Computed values

monoclinic BiIn2SbTe6 (space group Cm, monoclinic), strained +4.5% in shear between [100] and [010] / r2SCAN+D3(BJ) / mean distance to the nearest neighbour: 2.948 Å / shortest distance from In to its first shell of neighbours: 2.910 Å / longest distance from In to its first shell of neighbours: 3.146 Å
cubic tin(IV) selenite (space group Pa-3, cubic) / r2SCAN + spin-orbit coupling / valence spin splitting: 0.00 meV / valence spin splitting coefficient α: 0.00 eV Å / conduction spin splitting: 0.00 meV / conduction spin splitting coefficient α: 0.00 eV Å
monoclinic Tl2CuCdScTe4 (space group Cm, monoclinic) / Boltzmann equation in r2SCAN / mean lattice thermal conductivity at 300 K by the Boltzmann equation in r2SCAN: 0.33 W/(m K) / lattice thermal conductivity in its worst direction at 300 K by the Boltzmann equation in r2SCAN: 0.22 W/(m K) / ratio of the best direction's lattice thermal conductivity to the worst's at 300 K by the Boltzmann equation in r2SCAN: 2.40 / mean width of the phonons, as a share of their frequency, at 300 K by the Boltzmann equation in r2SCAN: 6.39 % / share of the lattice thermal conductivity that is tunnelling between modes at 300 K by the Boltzmann equation in r2SCAN: 29.63 %
monoclinic Ba3Sr2LaTe6 (space group C2/m, monoclinic) / r2SCAN+rVV10 (remark: metallic, and in good metals electrons carry most of the heat) / bulk over shear modulus: 1.75 / longitudinal sound speed: 3.56 km/s / transverse sound speed: 2.03 km/s / mean sound speed: 2.25 km/s / Debye temperature: 198 K / minimum lattice thermal conductivity: 0.37 W/(m K)
rhombohedral Ag2PtF6 (space group R-3, rhombohedral) / r2SCAN+rVV10 / rms displacement along one axis at 0 K (Ag): 0.050 Å / rms displacement along one axis at 0 K (Pt): 0.034 Å / rms displacement along one axis at 0 K (F): 0.067 Å
triclinic potassium tetraborate (space group P-1, triclinic) / LDA / volume: 11.3 Å³/atom; vs experiment: volume 11.92 Å³/atom (diffraction)
TbNi2B2 (space group C2/c) / r²SCAN / interband ε2 (0.5 eV): 60 / interband ε2 (0.75 eV): 39 / interband ε2 (1 eV): 31 / interband ε2 (1.25 eV): 24 / interband ε2 (1.5 eV): 22 / interband ε2 (2 eV): 15
tetragonal CoPd5As (space group P4/mmm, tetragonal) / r2SCAN + spin-orbit coupling / orbital moments (spins along c, Co): 0.091 μB / orbital moments (spins along a, Co): 0.076 μB